First-principles data

1. calcite-type indium borate (No. 167): DFT-r2SCAN mean coefficient of linear thermal expansion at 100 K 1.6 ×10⁻⁶ K⁻¹, mean coefficient of linear thermal expansion at 200 K 3.8 ×10⁻⁶ K⁻¹, mean coefficient of linear thermal expansion at 300 K 4.9 ×10⁻⁶ K⁻¹, mean coefficient of linear thermal expansion at 400 K 5.6 ×10⁻⁶ K⁻¹, mean coefficient of linear thermal expansion at 500 K 6.0 ×10⁻⁶ K⁻¹, mean coefficient of linear thermal expansion at 700 K 6.5 ×10⁻⁶ K⁻¹
2. Nb3S4 (No. 176): DFT-r2SCAN mean coefficient of linear thermal expansion at 1000 K 9.5 ×10⁻⁶ K⁻¹, mean coefficient of linear thermal expansion at 1300 K 9.7 ×10⁻⁶ K⁻¹
3. gold (Au): DFT-r2SCAN mean coefficient of linear thermal expansion at 100 K 17.0 ×10⁻⁶ K⁻¹, mean coefficient of linear thermal expansion at 200 K 18.5 ×10⁻⁶ K⁻¹, mean coefficient of linear thermal expansion at 300 K 18.8 ×10⁻⁶ K⁻¹, mean coefficient of linear thermal expansion at 400 K 19.0 ×10⁻⁶ K⁻¹, mean coefficient of linear thermal expansion at 500 K 19.0 ×10⁻⁶ K⁻¹, mean coefficient of linear thermal expansion at 700 K 19.1 ×10⁻⁶ K⁻¹ [lab value: linear thermal expansion coefficient 14.2 10⁻⁶/K (298 K, CRC Handbook value)]
4. Zr5Te4 (No. 87): DFT-r2SCAN mean coefficient of linear thermal expansion at 100 K 8.2 ×10⁻⁶ K⁻¹, mean coefficient of linear thermal expansion at 200 K 10.3 ×10⁻⁶ K⁻¹, mean coefficient of linear thermal expansion at 300 K 10.9 ×10⁻⁶ K⁻¹, mean coefficient of linear thermal expansion at 400 K 11.1 ×10⁻⁶ K⁻¹, mean coefficient of linear thermal expansion at 500 K 11.3 ×10⁻⁶ K⁻¹, mean coefficient of linear thermal expansion at 700 K 11.4 ×10⁻⁶ K⁻¹
5. Ga4BiAs3 (No. 38): r2SCAN+rVV10 mean coefficient of linear thermal expansion at 100 K 3.2 ×10⁻⁶ K⁻¹, mean coefficient of linear thermal expansion at 200 K 5.9 ×10⁻⁶ K⁻¹, mean coefficient of linear thermal expansion at 300 K 6.6 ×10⁻⁶ K⁻¹, mean coefficient of linear thermal expansion at 400 K 6.9 ×10⁻⁶ K⁻¹, mean coefficient of linear thermal expansion at 500 K 7.1 ×10⁻⁶ K⁻¹, mean coefficient of linear thermal expansion at 700 K 7.2 ×10⁻⁶ K⁻¹
6. tetragonal Nb5Ge3: DFT-r2SCAN mean coefficient of linear thermal expansion at 100 K 4.9 ×10⁻⁶ K⁻¹, mean coefficient of linear thermal expansion at 200 K 7.1 ×10⁻⁶ K⁻¹, mean coefficient of linear thermal expansion at 300 K 7.7 ×10⁻⁶ K⁻¹, mean coefficient of linear thermal expansion at 400 K 8.0 ×10⁻⁶ K⁻¹, mean coefficient of linear thermal expansion at 500 K 8.1 ×10⁻⁶ K⁻¹, mean coefficient of linear thermal expansion at 700 K 8.2 ×10⁻⁶ K⁻¹
7. MnScO3 (P63cm): r2SCAN+U mean coefficient of linear thermal expansion at 1000 K 9.4 ×10⁻⁶ K⁻¹, mean coefficient of linear thermal expansion at 1300 K 9.5 ×10⁻⁶ K⁻¹
8. Cu2GaAlS4 (I-4): DFT-r2SCAN mean coefficient of linear thermal expansion at 100 K 3.9 ×10⁻⁶ K⁻¹, mean coefficient of linear thermal expansion at 200 K 7.5 ×10⁻⁶ K⁻¹, mean coefficient of linear thermal expansion at 300 K 8.9 ×10⁻⁶ K⁻¹, mean coefficient of linear thermal expansion at 400 K 9.5 ×10⁻⁶ K⁻¹, mean coefficient of linear thermal expansion at 500 K 9.8 ×10⁻⁶ K⁻¹, mean coefficient of linear thermal expansion at 700 K 10.0 ×10⁻⁶ K⁻¹
9. Ba2CaTeO6 (No. 225): DFT-r2SCAN mean coefficient of linear thermal expansion at 1000 K 12.2 ×10⁻⁶ K⁻¹, mean coefficient of linear thermal expansion at 1300 K 12.3 ×10⁻⁶ K⁻¹
10. antifluorite magnesium stannide (No. 225): DFT-r2SCAN mean coefficient of linear thermal expansion at 1000 K 16.7 ×10⁻⁶ K⁻¹
11. Nb3B4 (Immm): DFT-r2SCAN mean coefficient of linear thermal expansion at 1000 K 7.3 ×10⁻⁶ K⁻¹, mean coefficient of linear thermal expansion at 1300 K 7.5 ×10⁻⁶ K⁻¹
12. Be2SnGeAs4 (No. 82): DFT-r2SCAN mean coefficient of linear thermal expansion at 1000 K 7.9 ×10⁻⁶ K⁻¹, mean coefficient of linear thermal expansion at 1300 K 8.0 ×10⁻⁶ K⁻¹